formula, symmetry, system, theory, theoretical max. energy gap near EF [eV], theoretical energy of the lowest unoccupied state relative to the highest occupied state [eV], experiment
Zn4S3Te, Cm, -, r2SCANh, 1.993, 1.993, -
Sn2TiO4, P42/mbc, "Tl dopant on a Sn site (Tl_Sn), 1 in 8", hybrid DFT (HSE06), 1.328, 0.000, "Sn2TiO4 (P42/mbc): optical gap 1.5 eV (roughly, the onset of the photovoltage, at an unstated temperature, by surface photovoltage spectroscopy, on a powder)"